Simulation summary

LiMg<sub>2</sub>Ag<sub>2</sub> (Cmcm, no. 63) | r2SCAN meta-GGA | formation energy -0.18 eV per atom
AgPtO<sub>2</sub> (P2/m, no. 10) | r2SCAN meta-GGA | formation energy -0.46 eV per atom
SrMo6S8 (R-3) | mBEEF (remark: doubtful: it includes the strain energy of another functional's geometry) | formation energy -0.94 eV per atom
Ba<sub>2</sub>MgRhO<sub>6</sub> (Fm-3m, no. 225) | rSCAN (remark: not the ground state; doubtful: it includes the strain energy of another functional's geometry) | formation energy -2.24 eV per atom
Ba3CaPt (P41) | r2SCAN meta-GGA | formation energy -0.42 eV per atom
MoRhCoCu (F-43m, no. 216) | r2SCAN meta-GGA (remark: not the ground state) | formation energy 0.09 eV per atom
Y4Rh5In (P4/mmm) | r2SCAN meta-GGA | formation energy -0.80 eV per atom
Cs<sub>3</sub>RbPb<sub>5</sub>Po(CO<sub>3</sub>)<sub>4</sub>F<sub>4</sub> (R3m, no. 160) | r2SCAN meta-GGA | formation energy -1.81 eV per atom
hafnium diantimonide (HfSb<sub>2</sub>) (Pnma, no. 62) | DFT (PBEsol) | formation energy -0.47 eV per atom
C<sub>12</sub>H<sub>30</sub>I<sub>4</sub>N<sub>2</sub> (C2/m, no. 12) | r2SCAN+rVV10 | formation energy -0.19 eV per atom
SrY<sub>0.75</sub>In<sub>1.25</sub>O<sub>4</sub> (Pnma, no. 62), random-alloy phase | r2SCAN meta-GGA | formation energy -2.75 eV per atom
Y<sub>4</sub>MnSn<sub>8</sub> (Pmm2, no. 25) | r2SCAN meta-GGA | formation energy -0.55 eV per atom
TaGeSb (P4/nmm) | r2SCAN meta-GGA | formation energy -0.21 eV per atom
pyrochlore dysprosium stannate | r2SCAN meta-GGA | formation energy -2.87 eV per atom [experiment: formation enthalpy = -3072 kJ/mol (drop solution calorimetry with the oxides' enthalpies)]
Pt<sub>5</sub>Zn<sub>2</sub>Ge (Pbam, no. 55) | r2SCAN meta-GGA | formation energy -0.50 eV per atom
Sr<sub>3</sub>VSi<sub>2</sub>O<sub>8</sub> (P-3m1, no. 164) | r2SCAN+U | formation energy -3.19 eV per atom
Y<sub>2</sub>NiGa (P2<sub>1</sub>/m, no. 11) | r2SCAN meta-GGA | formation energy -0.54 eV per atom
GaN0.929As0.071 (P63mc), random alloy | r2SCAN meta-GGA | formation energy -0.54 eV per atom
Ag3AsSe4 (P-43m) | r2SCAN+rVV10 | formation energy -0.03 eV per atom
La<sub>3</sub>InAl<sub>2</sub> (P-3m1, no. 164) | r2SCAN meta-GGA | formation energy -0.46 eV per atom
FePtSi<sub>2</sub> (Pmn2<sub>1</sub>, no. 31) | r2SCAN meta-GGA | formation energy -0.45 eV per atom
Mg<sub>4</sub>HfZrFe<sub>2</sub>Rh<sub>8</sub> (I4/mmm, no. 139) | DFT-LDA (remark: doubtful: it includes the strain energy of another functional's geometry) | formation energy -0.50 eV per atom
Rb<sub>2</sub>Na<sub>4</sub>P<sub>6</sub>O<sub>18</sub>·6H<sub>2</sub>O (P-1, no. 2) | r2SCAN meta-GGA | formation energy -1.90 eV per atom
Ni2PdSe4 (Fd-3m) | r2SCAN meta-GGA | formation energy -0.35 eV per atom
Mg<sub>3</sub>HgSe<sub>4</sub> (P-43m, no. 215) | r2SCAN+rVV10 | formation energy -1.14 eV per atom
NaAuI<sub>6</sub> (P-1, no. 2) | DFT (PBEsol) | formation energy -0.58 eV per atom
MgPbCdCuTe<sub>4</sub> (P2/m, no. 10) | DFT (PBEsol) | formation energy -0.25 eV per atom
ZnInGa<sub>2</sub>AsS<sub>4</sub> (P1, no. 1) | r2SCAN+rVV10 | formation energy -0.74 eV per atom
Fe<sub>2</sub>CrO<sub>5</sub> (C2/c, no. 15) | r2SCAN+U | formation energy -1.78 eV per atom
NiZnGa<sub>4</sub> (P4/mcc, no. 124) | r2SCAN meta-GGA | formation energy -0.10 eV per atom
Au<sub>2</sub>SiTe<sub>3</sub> (Cc, no. 9) | r2SCAN+rVV10 | formation energy -0.01 eV per atom
CaZnOS (P63mc) | revPBE | formation energy -1.78 eV per atom